r2SCAN+rVV10 with HSE06 band edges predicts that tetragonal Sr3SiO5(101) contacted by tetragonal TaTe4(100) (remark: this method failed a lab check: a barrier's change between two metals on one substrate) has an n-type Schottky barrier height of 3.63 eV and a p-type Schottky barrier height of 1.98 eV.
r2SCAN+rVV10 gives C15H12O5 (P-1) a mean Bader charge on carbon atoms of 0.31 e, a mean Bader charge on hydrogen atoms of 0.11 e and a mean Bader charge on oxygen atoms of -1.19 e.
DFT (r2SCAN) gives orthorhombic perovskite CaZrO3 a formation energy with respect to competing phases of -20 meV/atom.
r2SCAN+rVV10 gives a cubic SrHg(100)/orthorhombic ZnSb(100) stack a shortest nearest-neighbor distance across the interface of 3.07 Å and a dipole-induced potential shift at the interface of -1.44 eV.
DFT (r2SCAN) gives Ni2TiIn (Fm-3m) a C11 of 203 GPa, a C12 of 144 GPa and a C44 of 74.1 GPa.
r2SCAN+rVV10 gives Y5GeSe5 (C2/m) a Vzz at the Ge nucleus of 2.16 ×10²¹ V/m², an EFG asymmetry parameter η at the Ge site of 0.36, a magnitude of the Ge quadrupole coupling constant of 10.3 MHz and a highest ν_NQR(Ge) of 1.69 MHz.
rVV10 gives a two-dimensional (2D) nanosheet of ordered In0.5Al0.5Cl3 (C2) (2 layers) a cleavage energy Ecl of 0.24 J m-2.
r2SCAN+rVV10 with HSE06 band edges predicts that N_O in Te2O3F2 (P-1) (site 2i at 0.39 0.15 0.07, in the growth that favours it most) (remark: further charges may be stable) has an E_f(q = +1, EF = E_VBM) of 2.33 eV, an E_f(q = 0, EF = E_VBM) of 3.51 eV and an E_f(q = -1, EF = E_VBM) of 4.99 eV.
DFT (r2SCAN) predicts that NiCu2Au (I4/mmm) has a Drude plasma energy ħΩ_p of 6.13 eV, a root mean square (RMS) electron velocity on the Fermi surface of 6.10 ×10⁵ m/s, a product of resistivity and mean free path of 8.61 ×10⁻¹⁶ Ω m², a plasma frequency along the direction where it is lowest of 6.11 eV, a highest plasma frequency ωp in any direction of 6.16 eV and a ρ0λ along the best axis of 8.58 ×10⁻¹⁶ Ω m².
hybrid DFT (HSE06) predicts that SrMgZn2 (Amm2) (remark: without LO-TO splitting) has a top zone-centre optical mode of 193 cm-1.
r2SCAN+rVV10 with HSE06 band edges predicts that tetragonal BaO2(001) covered by cubic BaSe(100) has a valence-band edge of the film above that of the substrate of 0.983 eV and a conduction-band edge of the film above that of the substrate of -0.207 eV.
r2SCAN+rVV10 predicts that C11H10N4O (Aea2) has a calculated Eg^dir of 3.38 eV.
r2SCAN+rVV10 gives Sr6Ge2ON (P21/c) a mean Bader charge on strontium atoms of 1.34 e, a mean Bader charge on germanium atoms of -2.22 e, a mean Bader charge on oxygen atoms of -1.56 e and a mean Bader charge on nitrogen atoms of -2.02 e.
r2SCAN+rVV10 predicts that Cu3WTe4 (P-43m) has a reflectance dip wavelength of 430 nm and a reflectivity at the dip of 31 %.
DFT (r2SCAN) gives HfTaGe (Pnma) a Fermi-level density of states g(EF) in the presence of SOC of 0.45 per eV per atom.
the study of a defect in HSE06 (with r2SCAN's lattice and size correction) predicts that Nb_Ca in rock-salt CaO has a depth of the defect donor level from the conduction band edge (HSE06 hybrid functional) of 1.42 eV and a distance of the deepest charge transition level from the closer band edge, calculated with HSE06 of 2.41 eV.
r2SCAN+U gives Na3Y2MnO6 (C2/m) a cell volume per atom of 12.7 Å³/atom.
r2SCAN+rVV10 predicts that a cubic LuS(100)/cubic NaCl(100) stack (remark: this method failed a lab check: work of separation) has an interface separation energy of 0.891 J m-2.
AM05 predicts that MgIn2S4 (P-42m) (remark: doubtful: it includes the strain energy of another functional's geometry) has a formation energy from the elements of -0.74 eV per atom.
DFT (r2SCAN) gives the 193Ir Mössbauer spectrum of Ca3IrZn2 (Pnma) an isomer shift (IS) at the Ir site relative to Ir metal of 1.63 mm/s.
r2SCAN+rVV10 gives C32H16Cl2GeN8 (P-1) an electron effective mass of 2.60 m_e.
DFT-PBEsol gives Ta5VPt2 (P-4m2) (no spin) a cell volume per atom of 16.4 Å³/atom.
DFT (r2SCAN) gives NaAl5Ti2O12 (Pbam) a cell volume per atom of 10.2 Å³/atom. When it is measured, the volume is 10.28 Å³/atom (diffraction).
hybrid DFT (HSE06) gives AlNbCl8 (Cmcm) a calculated electronic band gap of 3.25 eV.